{"compound": "orthorhombic LaPd", "space_group": "Cmcm", "method": "PBE", "density [g/cm³]": 7.85, "energy above competing phases [meV/atom]": -64, "cohesive energy [eV/atom]": 4.79, "states at Fermi level [per eV per atom]": 0.74}
{"compound": "Mn(OH)3", "space_group": "Cc", "method": "r2SCAN+rVV10", "lead of parallel spins over the best other order [meV per magnetic atom]": 28}
{"compound": "InGaN2", "space_group": "P3m1", "method": "PBEsol", "lattice constant a [Å]": 3.354, "lattice constant c [Å]": 5.500, "density [g/cm³]": 6.587, "mean distance to the nearest neighbour [Å]": 1.993}
{"compound": "Li2PdBi", "space_group": "F-43m", "system": "(331) surface", "method": "r2SCAN+rVV10", "surface energy [J/m²]": 0.81}
{"compound": "tetragonal MgZn₂P₂", "space_group": "P4₂/nmc", "method": "HSEsol", "volume [Å³ per atom]": 19.1}
{"compound": "fluorite-type niobium dihydride", "system": "-2.4% uniaxial strain along [001]", "method": "PBEsol", "density of states within about 0.2 eV of the Fermi level [states/eV per atom]": 0.323, "mean Fermi velocity [10⁵ m/s]": 5.518, "Drude plasma energy (mean over directions) [eV]": 6.038, "Drude plasma energy (in the basal plane) [eV]": 6.187, "Drude plasma energy (along c) [eV]": 5.730, "resistivity times mean free path, ρλ (mean over directions) [10⁻¹⁶ Ω m²]": 8.057}
{"compound": "Cs2Zn10P3Br13", "space_group": "Cm", "method": "r2SCAN+rVV10", "density [g/cm³]": 4.28, "energy above competing phases [meV/atom]": 7, "cohesive energy [eV/atom]": 2.70}
{"compound": "tetragonal Mo₂HF₇", "space_group": "I4₁md", "method": "r2SCAN+U", "largest altermagnetic splitting [eV]": 0.37, "mean altermagnetic splitting [eV]": 0.064, "lead of the best altermagnetic order over the best other [meV per magnetic atom]": 5.7}
{"compound": "rhombohedral Pd₃ZnSb₈", "space_group": "R3̄", "method": "r²SCAN", "energy of formation [eV per atom]": -0.22}
{"compound": "hexagonal TiVC₂", "space_group": "P6₃/mmc", "method": "r²SCAN", "energy of formation [eV per atom]": -0.71}
{"compound": "hexagonal gallium phosphide", "experiment": "GaP (wurtzite, P63mc): band gap 2.13 eV (nanostructure, 4 K)", "method": "PBEsol", "computed band gap [eV]": 1.30}
{"compound": "tetragonal ThRu₂P₂", "space_group": "P4/nmm", "method": "r²SCAN", "density [g/cm³]": 9.95, "energy above competing phases [meV/atom]": 37, "cohesive energy [eV/atom]": 6.16, "states at Fermi level [per eV per atom]": 0.46}
{"compound": "VFeNiZn", "space_group": "F-43m", "method": "r²SCAN", "density [g/cm³]": 8.09, "energy above competing phases [meV/atom]": 103, "cohesive energy [eV/atom]": 3.95, "states at Fermi level [per eV per atom]": 0.54}
{"compound": "ZnTe with 5% MgTe, doped with 10^19.55 cm⁻³ N, grown at 700 °C with anion share 0.45 and 10^0 bar of hydrogen", "method": "VASP (PBEsol with hybrid band edges)", "log10 of the compensating charge per cm³": 18.11, "supersaturation [eV]": 0.705}
{"compound": "orthorhombic Gd₂LuSi₂H₄", "space_group": "Cmmm", "method": "r²SCAN", "density [g/cm³]": 7.27, "cohesive energy [eV/atom]": 4.18, "states at Fermi level [per eV per atom]": 0.19}
{"compound": "rhombohedral TlLu₂AgSe₄", "space_group": "R3̄m", "method": "r2SCAN+rVV10", "density [g/cm³]": 8.06, "energy above competing phases [meV/atom]": 3, "cohesive energy [eV/atom]": 4.62}